DFT results

K₃CeDy₃S₈ (R3̄m)
functional: hybrid DFT (HSE06)
remark: 4f levels left out
calculated bandgap: 2.5 eV

rock-salt GaN, under uniaxial strain of -2% in the [001] direction
functional: DFT (PBEsol)
calculated bandgap: 0.4 eV
lab value: unstrained GaN (P63mc): band gap 3.34 eV

Cd₈S₆SeTe (R3m), under uniaxial strain of -1% in the [0001] direction
functional: DFT (PBEsol)
calculated bandgap: 0.0 eV

trirutile Al₂TeO₆
functional: hybrid DFT (HSE06)
calculated bandgap: 4.4 eV